DFT results

[r2SCAN+rVV10] orthorhombic PtSi (101)/orthorhombic BiF3 (101): minimum interfacial distance = 1.66 Å, interfacial dipole shift = -0.48 eV
[MS0] cubic Al3BN4 (P-43m), under biaxial strain of +1% in the (110) plane: E_strain = 2.757 meV per atom, mean biaxial stress (tension positive) = 5.328 GPa
[r2SCAN+rVV10] (100)-oriented tetragonal Ni2YbP2 surface (I4/mmm), 7.7 Å thick film: surface energy γ = 1.8 J/m^2
[DFT (r2SCAN)] MgPd7Te2 (I4/mmm): ω_p = 3.51 eV, rms Fermi velocity ⟨v_F²⟩^(1/2) = 4.25 ×10⁵ m/s, resistivity–mean free path product (ρλ) = 19.6 ×10⁻¹⁶ Ω m², minimum plasma frequency = 3.41 eV, largest principal plasma frequency = 3.72 eV, product of bulk resistivity and mean free path (ρ_0λ) along the optimal axis = 18.7 ×10⁻¹⁶ Ω m²
[DFT (r2SCAN)] HoPdZn (P-62m): volume-normalised absorption cross-section of a small spherical particle in water over 400–700 nm = 23 μm²/μm³, volume-normalised absorption cross-section of a small spherical particle in water over 700–1350 nm = 5.0 μm²/μm³
[PBEsol+U+SOC] hexagonal YHBr2 (P63/mmc): effective mass of electrons = 0.96 mₑ
[DFT (r2SCAN)] orthorhombic Na2CrO4 (sodium chromate(VI)) (Cmcm): shear elastic modulus = 22 GPa, E = 57 GPa
[DFT (r2SCAN)] orthorhombic In2O3 (diindium trioxide) (Pbcn) (remark: without LO-TO splitting): maximum zone-center phonon frequency (no LO-TO splitting) = 618 cm⁻¹; vs measured: In2O3 (Ia-3): highest zone-centre phonon = 636 cm⁻¹ (at 10 K, by Raman spectroscopy, on a single crystal)
[DFT (r2SCAN)] Pt6In2BP (I4mm): average volume per atom = 17 Å3/atom
[r2SCAN with the coupling to phonons] tetragonal Sc4GeS3 (I4/mmm): r2SCAN electronic specific heat coefficient γ, including any spin-orbit correction = 9.08 mJ/(mol K²)
[hybrid DFT (HSE06)] double perovskite strontium magnesium molybdenum oxide (I4/m), Mo monovacancy (V_Mo) (remark: further charges may be stable): (2−/6−) defect level above the top of the valence band = 2.70 eV, (2−/6−) defect level below the bottom of the conduction band = 0.84 eV
[DFT (LDA)] orthorhombic Ga2CuCaSi (Imm2) (remark: doubtful: it includes the strain energy of another functional's geometry): heat of formation = -0.4 eV per atom
[HSE06+SOC] AgBi2InS5 (Cmc21), electrons: (S²σ/τ)_max at T = 300 K = 5.2 ×10¹⁰ W/(m K² s), (S²σ/τ)_max at T = 600 K = 14 ×10¹⁰ W/(m K² s), (S²σ/τ)_max at T = 900 K = 21 ×10¹⁰ W/(m K² s)
[DFT (r2SCAN)] monoclinic Au5InSb2 (P21/m), Pb at the In position (Pb_In), site fraction 1/4: substitution energy = 0.1 eV
[G0W0 from r2SCAN (with r2SCAN's spin-orbit coupling added)] rhombohedral BaTiO3 (R3m): smallest direct bandgap in single-shot GW (G₀W₀) with spin–orbit effects = 4.81 eV, calculated ΔE_g (direct minus fundamental, SOC-corrected G0W0) = 0.37 eV
[r2SCAN+rVV10] CsPr2Ag3Te5 (Cmcm) (remark: 4f moments left out): magnetization M = 0.0 μB per atom